Calculated properties

Within r2SCAN, Sm<sub>3</sub>Si<sub>6</sub>N<sub>11</sub> in P4bm is found to have a modulus of rigidity of 107 GPa, a modulus of elasticity of 262 GPa, a Poisson ratio of 0.23, a D<sub>calc</sub> of 5.29 g cm⁻³, a hydrostatic bulk modulus of 159 GPa and a universal anisotropy of 0.27.
petedunnite (CaZnSi2O6) in C2/c was studied in r2SCAN, where its modulus of rigidity equals 61.9 GPa, its modulus of elasticity equals 158 GPa, its Poisson ratio equals 0.28, its D<sub>calc</sub> equals 3.85 g cm⁻³, its hydrostatic bulk modulus equals 112 GPa and its universal anisotropy equals 0.45. In the lab, it shows a bulk modulus of 109.6 GPa (single crystal, high-pressure single-crystal X-ray diffraction).
ZrTi<sub>5</sub>N<sub>6</sub> in C2/m was studied in r2SCAN, where its modulus of rigidity equals 181.9 GPa and its modulus of elasticity equals 450 GPa.
Within r2SCAN, Fe<sub>3</sub>Rh in P4/mmm is found to have a modulus of rigidity of 93 GPa and a modulus of elasticity of 241 GPa.
Within r2SCAN, Mo4N5 in C2/m is found to have a modulus of rigidity of 211 GPa and a modulus of elasticity of 522 GPa.
Within r2SCAN, Mg<sub>2</sub>IrTcO<sub>6</sub> in P1 is found to have a modulus of rigidity of 80 GPa and a modulus of elasticity of 210 GPa.
stannite Ag<sub>2</sub>ZnSnS<sub>4</sub> was studied in r2SCAN, where its modulus of rigidity equals 18.0 GPa, its modulus of elasticity equals 49.3 GPa, its Poisson ratio equals 0.37, its D<sub>calc</sub> equals 4.78 g cm⁻³, its hydrostatic bulk modulus equals 61.6 GPa and its universal anisotropy equals 1.2. Measurements on Ag2ZnSnS4 (pirquitasite, I-4) find a density of 4.822 g/cm³ (X-ray density, natural mineral).
CaPdPtGa<sub>2</sub> in I-4m2 was studied in r2SCAN, where its modulus of rigidity equals 26.8 GPa, its modulus of elasticity equals 73.3 GPa, its Poisson ratio equals 0.37, its D<sub>calc</sub> equals 8.59 g cm⁻³, its hydrostatic bulk modulus equals 89.6 GPa and its universal anisotropy equals 0.96.
C<sub>8</sub>H<sub>8</sub>FNO in Cc was studied in r²SCAN+rVV10, where its modulus of rigidity equals 4.8 GPa, its modulus of elasticity equals 12.7 GPa, its Poisson ratio equals 0.34, its D<sub>calc</sub> equals 1.42 g cm⁻³, its hydrostatic bulk modulus equals 12.2 GPa and its universal anisotropy equals 6.3.
Within r²SCAN+U, Mg<sub>14</sub>ZnCrO<sub>16</sub> in Pmmm is found to have a modulus of rigidity of 120 GPa, a modulus of elasticity of 291 GPa, a Poisson ratio of 0.21, a D<sub>calc</sub> of 3.93 g cm⁻³, a hydrostatic bulk modulus of 167 GPa and a universal anisotropy of 0.27.
Within r²SCAN+rVV10, Ti4ZnBi2 in I4/mcm is found to have a modulus of rigidity of 51 GPa and a modulus of elasticity of 128 GPa.
Within r2SCAN, Cu<sub>3</sub>O<sub>4</sub> in Ibam is found to have a modulus of rigidity of 47.2 GPa, a modulus of elasticity of 120 GPa, a Poisson ratio of 0.28, a D<sub>calc</sub> of 5.65 g cm⁻³, a hydrostatic bulk modulus of 64.6 GPa and a universal anisotropy of 2.8.
NdNiB in P4/nmm was studied in r²SCAN+rVV10, where its modulus of rigidity equals 43 GPa and its modulus of elasticity equals 107 GPa.
Within r2SCAN, CoNi<sub>2</sub>Cu in R3m is found to have a modulus of rigidity of 84.7 GPa, a modulus of elasticity of 223 GPa, a Poisson ratio of 0.32, a D<sub>calc</sub> of 9.23 g cm⁻³, a hydrostatic bulk modulus of 204 GPa and a universal anisotropy of 0.72.
Within r2SCAN, PdAu2In6 in Immm is found to have a modulus of rigidity of 26.2 GPa, a modulus of elasticity of 70.6 GPa, a Poisson ratio of 0.35, a D<sub>calc</sub> of 9.57 g cm⁻³, a hydrostatic bulk modulus of 78.0 GPa and a universal anisotropy of 0.11.
double perovskite Ca<sub>2</sub>ScNbO<sub>6</sub> was studied in r2SCAN, where its modulus of rigidity equals 95.7 GPa, its modulus of elasticity equals 241 GPa, its Poisson ratio equals 0.26, its D<sub>calc</sub> equals 4.28 g cm⁻³, its hydrostatic bulk modulus equals 166 GPa and its universal anisotropy equals 0.05.
Within r2SCAN, HfRuAl<sub>5</sub> in P4/mmm is found to have a modulus of rigidity of 76.1 GPa, a modulus of elasticity of 190 GPa, a Poisson ratio of 0.25, a D<sub>calc</sub> of 5.89 g cm⁻³, a hydrostatic bulk modulus of 124 GPa and a universal anisotropy of 0.14.
Within r2SCAN, Ti<sub>4</sub>In<sub>2</sub>B<sub>2</sub>C in R-3m is found to have a modulus of rigidity of 117 GPa and a modulus of elasticity of 278 GPa.
Within r²SCAN+rVV10, Hg2Zn2TeS3 in C2 is found to have a modulus of rigidity of 21 GPa and a modulus of elasticity of 57 GPa.
Sr<sub>2</sub>IrPt<sub>3</sub>Ga<sub>4</sub> in P-4m2 was studied in r2SCAN, where its modulus of rigidity equals 38.1 GPa, its modulus of elasticity equals 103 GPa, its Poisson ratio equals 0.35, its D<sub>calc</sub> equals 10.5 g cm⁻³, its hydrostatic bulk modulus equals 112 GPa and its universal anisotropy equals 0.16.
BaU2Te5 in I4/mcm was studied in r²SCAN+rVV10, where its modulus of rigidity equals 23.0 GPa, its modulus of elasticity equals 58.4 GPa, its Poisson ratio equals 0.27, its D<sub>calc</sub> equals 7.97 g cm⁻³, its hydrostatic bulk modulus equals 40.7 GPa and its universal anisotropy equals 0.48.
AgGaSnS4 in I-4 was studied in r2SCAN, where its modulus of rigidity equals 16 GPa and its modulus of elasticity equals 43 GPa.
Tl<sub>2</sub>(IO<sub>3</sub>)<sub>3</sub> in P-1 was studied in r2SCAN, where its modulus of rigidity equals 15.6 GPa, its modulus of elasticity equals 39.8 GPa, its Poisson ratio equals 0.28, its D<sub>calc</sub> equals 6.29 g cm⁻³, its hydrostatic bulk modulus equals 29.6 GPa and its universal anisotropy equals 0.42.
SrRh<sub>2</sub>Sn<sub>2</sub> in P4/nmm was studied in r²SCAN+rVV10, where its modulus of rigidity equals 32 GPa and its modulus of elasticity equals 86 GPa.
Within r2SCAN, Zr<sub>6</sub>PdSb<sub>2</sub> in P-62m is found to have a modulus of rigidity of 64.1 GPa, a modulus of elasticity of 164 GPa, a Poisson ratio of 0.28, a D<sub>calc</sub> of 7.53 g cm⁻³, a hydrostatic bulk modulus of 121 GPa and a universal anisotropy of 0.13.
Within r²SCAN+rVV10, In<sub>8</sub>CAs<sub>7</sub>HS<sub>31</sub> in P1 is found to have a modulus of rigidity of 10 GPa and a modulus of elasticity of 27 GPa.
Mg<sub>3</sub>Au<sub>4</sub>Zn<sub>2</sub> in C2/m was studied in r2SCAN, where its modulus of rigidity equals 23.3 GPa, its modulus of elasticity equals 64.4 GPa, its Poisson ratio equals 0.38, its D<sub>calc</sub> equals 10.9 g cm⁻³, its hydrostatic bulk modulus equals 84.7 GPa and its universal anisotropy equals 6.4.
AgAl3 in Pmmn was studied in r2SCAN, where its modulus of rigidity equals 51.9 GPa, its modulus of elasticity equals 133 GPa, its Poisson ratio equals 0.28, its D<sub>calc</sub> equals 4.85 g cm⁻³, its hydrostatic bulk modulus equals 99.0 GPa and its universal anisotropy equals 0.05.
SiSeS in P2<sub>1</sub>/c was studied in r2SCAN, where its modulus of rigidity equals 7 GPa and its modulus of elasticity equals 16 GPa.
Within r²SCAN+rVV10, C<sub>5</sub>H<sub>2</sub>N<sub>4</sub> in Pca2<sub>1</sub> is found to have a modulus of rigidity of 7.7 GPa, a modulus of elasticity of 20.4 GPa, a Poisson ratio of 0.32, a D<sub>calc</sub> of 1.52 g cm⁻³, a hydrostatic bulk modulus of 17.5 GPa and a universal anisotropy of 1.4.
RbU<sub>2</sub>O<sub>6</sub> in P4mm was studied in r²SCAN+U, where its modulus of rigidity equals 62 GPa and its modulus of elasticity equals 164 GPa.
Within r2SCAN, CaLa<sub>3</sub>S<sub>4</sub> in Cmmm is found to have a modulus of rigidity of 43.4 GPa, a modulus of elasticity of 110 GPa, a Poisson ratio of 0.27, a D<sub>calc</sub> of 4.87 g cm⁻³, a hydrostatic bulk modulus of 77.8 GPa and a universal anisotropy of 1.5.